Calculated properties

With MACE-MPA-0 (machine-learned potential), we obtain for Ta4VPd [Amm2] a volume per atom of 16.9 Å^3/atom. Calculations on Bi$_{3}$InMo$_{2}$O$_{12}$ [C2/c] with r2SCAN yield a volume per atom of 14.3 Å^3/atom. With r2SCAN, we obtain for CaAuAs [P$\bar{6}$m2] (+1.2% [1$\bar{1}$00] uniaxial strain) a volume per atom of 22.9 Å^3/atom. Calculations on CaNiRhO$_{4}$ [C2/c] with r2SCAN+U yield a volume per atom of 11.5 Å^3/atom. Calculations on VTaCSe2 [P3m1] (+0.75% biaxial strain in the (11-20) plane) with LDA yield a volume per atom of 15.5 Å^3/atom. With r2SCAN, we obtain for CoPtZnO$_{4}$ [Imma] a volume per atom of 11.1 Å^3/atom. With BEEF-vdW, we obtain for Mo$_{8}$Cr [I4/mmm] a volume per atom of 15.5 Å^3/atom. Calculations on Fe$_{2}$Si [Pnma] with r2SCAN yield a volume per atom of 11.4 Å^3/atom. Calculations on Ta$_{2}$IrNi$_{8}$ [C2/m] (under biaxial strain of +1.5% in the (001) plane) with PET-OMat-S (machine-learned potential) yield a volume per atom of 12.5 Å^3/atom. Calculations on MgPb$_{3}$S$_{3}$Se [R3m] (under biaxial strain of +1.5% in the (0001) plane) with PBEsol yield a volume per atom of 24.6 Å^3/atom. Calculations on MgMn$_{5}$O$_{8}$ [I$\bar{4}$m2] with r2SCAN+U yield a volume per atom of 11.1 Å^3/atom. Calculations on Ba$_{2}$BiTaO$_{6}$ [C2/m] (-3% [010] uniaxial strain) with PBEsol yield a volume per atom of 15.3 Å^3/atom. Calculations on LaZrAgN [Cmcm] with r2SCAN yield a volume per atom of 19.6 Å^3/atom. Calculations on BaNiPb$_{3}$ [I4mm] with LDA yield a volume per atom of 26.4 Å^3/atom. With MEAM (force field), we obtain for Mn6Co5Ni [Immm] a volume per atom of 11.4 Å^3/atom. Calculations on Nb2TiMo2 [I4/mmm] with LAK yield a volume per atom of 17.6 Å^3/atom. With r2SCAN+U, we obtain for Tl$_{2}$MnF$_{4}$ [I4/mmm] a volume per atom of 17.6 Å^3/atom. Calculations on Ba$_{6}$RhAu [C2/m] with r2SCAN+rVV10 yield a volume per atom of 49.5 Å^3/atom. Calculations on CaPd$_{2}$Ga$_{2}$ [P4/nmm] with r2SCAN yield a volume per atom of 18.7 Å^3/atom. In the lab, unstrained PbO2 (Pbcn) shows a volume of 13.49 Å³/atom (diffraction). With PET-OMAD-S (machine-learned potential), we obtain for alpha-PbO2 [Pbcn] (+0.8% uniaxial strain along [001]) a volume per atom of 13.8 Å^3/atom. With MACE-MPA-0 (machine-learned potential), we obtain for HfRuRhIn [P4/nmm] a volume per atom of 16.9 Å^3/atom. Calculations on Fe3Al2Si [P-3m1] with r2SCAN yield a volume per atom of 11.0 Å^3/atom. Calculations on RbK3Ag2Sb2 [Pm] with r2SCAN+rVV10 yield a volume per atom of 34.2 Å^3/atom. Calculations on Pb2Sn2CdTe5 [P3m1] with r2SCAN+SOC yield a volume per atom of 34.7 Å^3/atom. With r2SCAN, we obtain for Ba2Ir2Sn2B [C2/m] a volume per atom of 26.2 Å^3/atom. Calculations on Ti$_{3}$Ta$_{6}$Mo$_{2}$W [Immm] with PET-OMAD-S (machine-learned potential) yield a volume per atom of 16.7 Å^3/atom. With PBEsol, we obtain for ordered Ge$_{0.75}$Sn$_{0.25}$C [Pm] a volume per atom of 14.0 Å^3/atom. With r2SCAN, we obtain for LaScIn$_{2}$ [P4/mmm] a volume per atom of 26.4 Å^3/atom. Calculations on NbW$_{2}$S$_{4}$Te$_{2}$ [Cm] with r2SCAN+rVV10 yield a volume per atom of 21.0 Å^3/atom. When BP (F-43m) is measured, the volume is 11.68 Å³/atom (diffraction). With r2SCAN, we obtain for wurtzite BP a volume per atom of 11.7 Å^3/atom. With r2SCAN, we obtain for SnGe2Si [I-42d] a volume per atom of 24.6 Å^3/atom. With r2SCAN, we obtain for Pt$_{3}$Zn$_{10}$ [Cm] a volume per atom of 14.3 Å^3/atom.